Calculated properties

Q: What does DFT-HSE06 give for LaPS4 (P21/c)?
A: The computed smallest valence-to-conduction band separation at the same k-point is 3.21 eV and the computed band gap with SOC is 3.14 eV.

Task: estimate the r2SCAN+U+rVV10 result for CsTiBr3 (C2/m).
Answer: vib. free energy (50 K) 18 meV atom⁻¹, vib. free energy (100 K) 10 meV atom⁻¹, vib. free energy (200 K) -21 meV atom⁻¹, vib. free energy (298 K) -64 meV atom⁻¹, vib. free energy (600 K) -239 meV atom⁻¹ and vib. free energy (1000 K) -531 meV atom⁻¹

Q: What does DFT-r2SCAN give for ZrCu2Ge2 (I4/mmm)?
A: The absorption cross section per unit volume of a small sphere in water from 400 to 700 nm is 16 μm²/μm³ and the absorption cross section per unit volume of a small sphere in water from 700 to 1350 nm is 4.8 μm²/μm³.

Q: What does DFT-r2SCAN give for NaPb2IO6 (P2_1/c)?
A: The E above hull is 0.0 meV atom⁻¹, the cohesive energy (E_coh) is 3.57 eV per atom, the theoretical density is 7.77 g/cm^3 and the energy of formation including the spin-orbit interaction is -0.992 eV per atom.

Task: estimate the PET-OMAD-S (machine-learned potential) result for Be3HgS4 (P-43m).
Answer: atomic volume 17 A^3/atom

Q: What does DFT-r2SCAN give for La3Ag2In (P4/mmm)?
A: The net magnetization is 0.0 μB per atom.

Task: estimate the Boltzmann equation in r2SCAN result for Ca3SiO5 (P6_3mc).
Answer: r2SCAN BTE coherent share of κ_lat at 300 K 11.00 %, max/min LTC anisotropy at 300 K (DFT-r2SCAN + BTE) 1.01, κ_lat along the lowest-conductivity axis (T = 300 K, r²SCAN) 3.54 W/m·K, mean relative phonon linewidth at 300 K (BTE, r2SCAN) 2.50 % and direction-averaged lattice contribution to the thermal conductivity at 300 K from Boltzmann transport theory at the r2SCAN level 3.55 W/m·K

Task: estimate the PET-OMat-S (machine-learned potential) result for BaSi (Pnma).
Answer: atomic volume 32 A^3/atom
Experiment gives BaSi (Cmcm) a volume of 30.97 Å³/atom (diffraction).

Task: estimate the DFT-r2SCAN result for LaCo2Zn (R-3m).
Answer: real permittivity ε′ at 633 nm -5.0 and imaginary part of the dielectric constant at a wavelength of 633 nm 18

Q: What does DFT-r2SCAN give for SrCa2LaIn4 (R-3m)?
A: The reflectance at 450 nm is 63 %, the reflectance at 550 nm is 62 %, the reflectance at 633 nm is 59 % and the reflectance at 650 nm is 59 %.

Task: estimate the r2SCAN+rVV10 result for Mn2TiSe3 (Pm).
Answer: atomic volume 20 A^3/atom

Task: estimate the MS-PBEl result for Ca2FeAgO6 (R-3).
Answer: net magnetization 0.4 μB per atom

Task: estimate the r2SCAN+rVV10 result for Cu(001) on ReB2(11−20).
Answer: work of interfacial separation per unit area 4.07 J/m^2, interfacial work of adhesion (bounded above by 2γ of the metal) 4.04 J/m^2, contact angle 0 ° and metal–substrate distance 1.76 Å

Q: What does r2SCAN+U give for ErCrTeO6 (P-31c) (600 K)?
A: The cutoff frequency for 50% of the phonon heat transport in 100 nm grains is 86 cm^-1 and the cutoff frequency for 90% of the phonon heat transport in 100 nm grains is 320 cm^-1.

Task: estimate the BLYP result for Ag2Hf2NbPO10 (C2) (remark: doubtful: the cell and its end members may not have kept one structure).
Answer: energy of mixing ΔE_mix (reference states: AgHfPO5 and AgHfNbO5, both in space group C2/c) 11.16 meV atom⁻¹

Task: estimate the DFT-r2SCAN result for YGa6Al (P4/mmm).
Answer: Y-site V_zz -0.81 ×10²¹ V/m², EFG asymmetry parameter η at the Y site 0.00, Al-site V_zz -1.63 ×10²¹ V/m², EFG asymmetry parameter η at the Al site 0.00, Al quadrupolar coupling magnitude 5.76 MHz and maximum aluminum nuclear quadrupole resonance (NQR) frequency 1.73 MHz

Q: What does DFT-r2SCAN give for substitutional cobalt on the copper site in delafossite CuAlO2 (R-3m) (1 of 16 replaced)?
A: The substitutional energy is 0.5 eV.

Q: What does DFT-r2SCAN give for Fe3NiB2 (Fmm2)?
A: The bulk modulus B is 248 GPa.

Task: estimate the r2SCAN + SOC result for hole transport in Mg3WO6 (R-3) (remark: The holes are so heavy that they may hop rather than move in bands, which the calculation assumes).
Answer: maximum PF/τ at 300 K 13 ×10¹⁰ W/(m K² s), maximum PF/τ at 600 K 16 ×10¹⁰ W/(m K² s) and maximum PF/τ at 900 K 17 ×10¹⁰ W/(m K² s)

Task: estimate the DFT-HSE06 result for AlSiCN (P3m1).
Answer: computed E_g 4.4 eV

Task: estimate the r2SCAN+rVV10 result for C8H8Br2F2 (P2_1/c).
Answer: atomic volume 11 A^3/atom
Experiment gives it a volume of 11.61 Å³/atom (295 K, diffraction).

Task: estimate the r2SCAN+rVV10 shifted to the HSE06 gap result for ordered Cs1.5Rb0.5CdBr4 (P-3m1).
Answer: static refractive index n(0) 1.68, electronic part of the relative permittivity (ε_el) 2.84, refractive index at a wavelength of 589 nm 1.72, Δn (long-wavelength limit) 0.056, optical anisotropy Δn (589 nm) 0.061 and Abbe's number 31

Task: estimate the DFT-r2SCAN result for Lu4Sc2C3S3 (C2/c).
Answer: atomic volume 17 A^3/atom

Task: estimate the r2SCAN with HSE06 band edges result for TaV2 on Ga2AsSb(110) (remark: this method failed its lab check).
Answer: electron barrier height -0.02 eV and hole barrier height 0.43 eV